DFT results

## magnesium aluminum telluride (MgAl$_2$Te$_4$) [R$\bar{3}$m]
r2SCAN+D3(BJ) results
lowest Γ-point phonon frequency excluding acoustic modes (imaginary reported as negative): 31.90 cm⁻¹
κ$_l$,avg (300 K): 6.938 W/m-K
lattice thermal conductivity perpendicular to the c axis at 300 K: 9.939 W/m-K
phonon thermal conductivity along the c-axis at 300 K: 0.937 W/m-K
average lattice thermal conductivity of the isotopically pure crystal at 300 K: 7.326 W/m-K

## In3AlNP3 [Cm]
r²SCAN results
lowest Γ-point phonon frequency excluding acoustic modes (imaginary reported as negative): 59.27 cm⁻¹

## In3GaAs4 [Amm2]
PBEsol results
lowest Γ-point phonon frequency excluding acoustic modes (imaginary reported as negative): 39.94 cm⁻¹
κ$_l$,avg (300 K): 14.32 W/m-K
average lattice thermal conductivity of the isotopically pure crystal at 300 K: 14.36 W/m-K
observed: Ga0.25In0.75As (alloy, F-43m): thermal conductivity = 0.08 W/(cm K) (polycrystal, 300 K)

## Pt3Al [Fm-3m], on the lattice of Cu3Al
r²SCAN results
lowest Γ-point phonon frequency excluding acoustic modes (imaginary reported as negative): 163.5 cm⁻¹

## Rb$_2$SiSb$_2$ [Ibam]
SevenNet-0+D3(BJ) (machine-learned potential) results
lowest Γ-point phonon frequency excluding acoustic modes (imaginary reported as negative): 35.52 cm⁻¹

## CuSc$_2$AsS$_2$ [I$\bar{4}$m2]
N12 results
lowest Γ-point phonon frequency excluding acoustic modes (imaginary reported as negative): 31.26 cm⁻¹

## indium aluminum antimonide (In$_5$Al$_2$Sb$_7$) [I$\bar{4}$m2]
PET-OMat-S (machine-learned potential) results
lowest Γ-point phonon frequency excluding acoustic modes (imaginary reported as negative): 28.37 cm⁻¹

## ilmenite-type ZnSnO$_3$ [R$\bar{3}$], -1.5% biaxial strain in the (0001) plane
PBEsol results
lowest Γ-point phonon frequency excluding acoustic modes (imaginary reported as negative): 118.4 cm⁻¹
average high-frequency dielectric constant: 4.755
orientationally averaged refractive index in the long-wavelength limit: 2.181
birefringence Δn (n$_e$ − n$_o$): -0.057

## ordered GeAs$_{0.25}$P$_{0.75}$ [I4mm], at 9 GPa
MACE-MPA-0 (machine-learned potential) results
lowest Γ-point phonon frequency excluding acoustic modes (imaginary reported as negative): 81.61 cm⁻¹

## Te2As2S [R-3m]
PET-OMat-S+D3(BJ) (machine-learned potential) results
lowest Γ-point phonon frequency excluding acoustic modes (imaginary reported as negative): 50.54 cm⁻¹

## CdHg2Zn3S6 [P3m1]
r²SCAN results
lowest Γ-point phonon frequency excluding acoustic modes (imaginary reported as negative): 16.98 cm⁻¹
lattice thermal conductivity perpendicular to the c axis at 300 K: 1.682 W/m-K

## copper aluminum tin oxide (CuAlSn$_2$O$_6$) [R3]
rigid-ion Morse (force field) results
lowest Γ-point phonon frequency excluding acoustic modes (imaginary reported as negative): 81.87 cm⁻¹

## Ga3Al2Bi3Sb2 [C2], +1.6% biaxial strain in the (001) plane
SevenNet-l3i5 (machine-learned potential) results
lowest Γ-point phonon frequency excluding acoustic modes (imaginary reported as negative): 47.95 cm⁻¹

## ordered PtSi$_{0.75}$Ge$_{0.25}$ [Pm]
PBEsol results
lowest Γ-point phonon frequency excluding acoustic modes (imaginary reported as negative): 19.37 cm⁻¹

## silver bismuth telluride (Ag$_5$BiTe$_6$) [C2/m]
PBEsol results
lowest Γ-point phonon frequency excluding acoustic modes (imaginary reported as negative): 29.29 cm⁻¹

## BeGaAlSe4 [I-4], +1.6% biaxial strain in the (001) plane
HSE06 results
lowest Γ-point phonon frequency excluding acoustic modes (imaginary reported as negative): 96.04 cm⁻¹

## Cu$_2$GaBS$_4$ [I$\bar{4}$], +1.5% uniaxial strain along [100]
LC-ωPBE results
lowest Γ-point phonon frequency excluding acoustic modes (imaginary reported as negative): 90.47 cm⁻¹

## rhombohedral BaTiO3 [R3m], +2.25% uniaxial strain along [11-20], other dimensions held
r²SCAN results
lowest Γ-point phonon frequency excluding acoustic modes (imaginary reported as negative): 150.4 cm⁻¹
average high-frequency dielectric constant: 5.116
orientationally averaged refractive index in the long-wavelength limit: 2.262
observed: unstrained BaTiO3 (tetragonal perovskite, P4mm): electronic permittivity = 5.3 (single crystal, ellipsometry); unstrained BaTiO3 (tetragonal, P4mm): refractive index = 2.3 (mean index)

## NbRe2Zr [#123]
HSEsol results
lowest Γ-point phonon frequency excluding acoustic modes (imaginary reported as negative): 129.9 cm⁻¹

## lead zirconium oxide (Pb$_4$Zr$_3$O$_{10}$) [I4/mmm], on the lattice of Ba4Zr3O10
HISS results
lowest Γ-point phonon frequency excluding acoustic modes (imaginary reported as negative): -134.9 cm⁻¹

## ScAuIn$_5$ intermetallic [P4/mmm]
PBEsol results
lowest Γ-point phonon frequency excluding acoustic modes (imaginary reported as negative): 48.34 cm⁻¹
phonon-limited in-plane resistivity ρ$_{ab}$ at 300 K: 24.13 μΩ-cm
phonon contribution to the c-axis resistivity at 300 K: 39.80 μΩ-cm
λ$_e$-ph: 0.682
electron mean free path (EMFP) at 300 K: 5.365 nm

## ordered Sn$_{0.5}$Si$_{0.5}$O$_2$ [Cmmm], +2% uniaxial strain along [001]
r²SCAN results
lowest Γ-point phonon frequency excluding acoustic modes (imaginary reported as negative): 156.4 cm⁻¹
average lattice thermal conductivity of the isotopically pure crystal at 300 K: 18.98 W/m-K

## calcium palladium boride (CaPd$_3$B) [P4mm], +4.5% shear strain between [001] and [110]
r²SCAN results
lowest Γ-point phonon frequency excluding acoustic modes (imaginary reported as negative): 109.7 cm⁻¹

## Ge$_5$S$_2$SeTe$_2$ [C2/m]
MACE-MPA-0 (machine-learned potential) results
lowest Γ-point phonon frequency excluding acoustic modes (imaginary reported as negative): -86.63 cm⁻¹